Formula, Symmetry, Case, Functional, Remark, Result, experiment
Y2OsAgC, P4/mmm, -, HSE06, -, B0 125 GPa, -
VPdTe4, Cm, -, optB88-vdW, -, density of states N(E) averaged over approximately EF ± 0.2 eV 0.595 states/eV per atom; spin polarisation near the Fermi level 33.65 %; maximum atom-resolved spin moment 1.135 μ_B, -
thallium dodecahydro-closo-dodecaborate (Tl2B12H12), Fm-3, -, r2SCAN, -, shear elastic modulus 4.7 GPa; Young's modulus of elasticity 12.7 GPa; transverse contraction ratio 0.36; theoretical density 2.98 g/cc; bulk modulus 15.2 GPa; universal anisotropic index 0.17, -
CoRh2Pt5, Fmmm, -, r2SCAN, -, Co-site Vzz -1.79 ×10²¹ V/m²; quadrupole asymmetry parameter for cobalt 0.72; absolute value of eQV_zz/h at the cobalt nucleus 18.2 MHz; highest-frequency Co NQR line 3.69 MHz; Rh-site Vzz 1.01 ×10²¹ V/m², -
BaPdSb2, Cmcm, -, r2SCAN, -, plasma frequency 3.5 eV; root-mean-square Fermi velocity 0.69 ×10⁶ m/s; logarithmic moment ωln of the Eliashberg function 9.2 meV; coupling-weighted RMS phonon energy 11 meV; EPC constant λ × second moment of the phonon energy ⟨ω²⟩ 44 meV²; phonon energy at which the cumulative electron-phonon coupling λ(ω) reaches half its total 8.8 meV, -
Cd6HgTe7, P1, -, r2SCAN, -, a-axis lattice constant 4.642 Å; unit cell dimension b 8.033 Å; unit cell dimension c 13.91 Å, -
Mg5FeRh6, P4/mmm, -, r2SCAN, -, B0 139 GPa, -
Ag3PbBr2F6, C2/m, -, r2SCAN, -, Br local moment 0.11 μ_B, -
C6H7NO5, P-1, -, r²SCAN+rVV10, -, V/N 9 Å^3/atom, "volume = 9.39 Å³/atom (273 K, diffraction)"
LiSi3As3, C2/m, -, r²SCAN+rVV10, -, B0 32 GPa, -
Ruddlesden-Popper Sr3Fe2O6, -, -, Boltzmann equation in r²SCAN+U, without scattering by spins, "r2SCAN+U Boltzmann-transport phonon thermal conductivity anisotropy factor (highest/lowest direction) at room temperature 1.31; lattice thermal conductivity along the least conductive direction at room temperature (BTE, r2SCAN+U) 4.24 W/m-K; average lattice thermal conductivity at room temperature (r2SCAN+U) 5.12 W/m-K", -
CaLa2PtO, P4/mmm, -, SevenNet-l3i5 (machine-learned potential), -, Hill shear modulus 18.26 GPa; E_VRH 49.97 GPa; elastic constant C11 98.18 GPa; elastic constant C12 44.81 GPa; elastic constant C13 46.01 GPa; elastic constant C33 100.3 GPa, -
Na3Ho2ScSe6, C2/m, -, r²SCAN+rVV10, -, hole effective mass along b 0.48 mₑ; hole effective mass along [100] 0.48 mₑ; hole effective mass mh* normal to the (001) plane 3.4 mₑ, -
MnV3S6, P6322, -, r2SCAN, -, Mn 3d PDOS at EF (states/eV/Mn atom) 0.13; V 3d PDOS at EF (states/eV/V atom) 0.93; S 3p PDOS at EF (states/eV/S atom) 0.083, -
Y6In2N, Fm-3m, -, r2SCAN, -, imaginary part of the dielectric constant due to interband transitions at 0.5 eV 51; imaginary part of the dielectric constant due to interband transitions at 0.75 eV 49; imaginary part of the dielectric constant due to interband transitions at 1 eV 8.2; imaginary part of the dielectric constant due to interband transitions at 1.25 eV 21; imaginary part of the dielectric constant due to interband transitions at 1.5 eV 29; imaginary part of the dielectric constant due to interband transitions at 2 eV 16, -
Ba3In2O6, I4/mmm, -, r2SCAN, -, shear elastic modulus 42 GPa; Young's modulus of elasticity 110 GPa, -
Y4BTe3, Cmmm, -, r²SCAN+rVV10, -, mean Y Bader volume 16.7 Å^3; mean B Bader volume 28.4 Å^3; mean Te Bader volume 40.0 Å^3, -
BSi2As (110) surface, I-42d, 3.6 Å film, PBEsol, -, surface energy 1.3 J/m2, -
perovskite rubidium cobalt trifluoride, -, -, r²SCAN+rVV10, without LO-TO splitting, top zone-centre optical mode 403 cm⁻¹, highest zone-centre phonon = 372.6 cm⁻¹ (infrared reflectivity fit)
BaSr2PdO5, Immm, -, PBEsol, -, V/N 15 Å^3/atom, -
Ta4W2Mo3, P-3m1, -, WC, doubtful: it includes the strain energy of another functional's geometry, formation energy -0.1 eV/atom, -
Nb3PdAu, I4mm, -, r2SCAN, -, imaginary part of the dielectric constant due to interband transitions at 0.5 eV 76; imaginary part of the dielectric constant due to interband transitions at 0.75 eV 60; imaginary part of the dielectric constant due to interband transitions at 1 eV 38; imaginary part of the dielectric constant due to interband transitions at 1.25 eV 30; imaginary part of the dielectric constant due to interband transitions at 1.5 eV 32; imaginary part of the dielectric constant due to interband transitions at 2 eV 27, -
MgMnGe2O6, C2/c, -, r²SCAN+U, -, conduction-band density-of-states effective mass 0.37 mₑ; effective density of states for electrons at room temperature 5.7e+18 cm^-3; energy separation to the next conduction band of the same spin 2.10 eV; effective mass of holes 4.4 mₑ; hole density-of-states effective mass 7.2 mₑ; 300 K effective density of valence-band states NV 4.9e+20 cm^-3, -
CaMg5Zn2, Immm, -, r2SCAN, -, unscreened Drude plasma energy 5.88 eV; lowest of the three principal unscreened plasma energies 5.04 eV; energy of the lowest-lying plasmon 11.04 eV; Q_LSP (−ε′/ε″) at 633 nm 0.96; solar-weighted absorptance of an optically thick sample 24 %; visible transmittance T_vis at a film thickness of 10 nm 21 %, -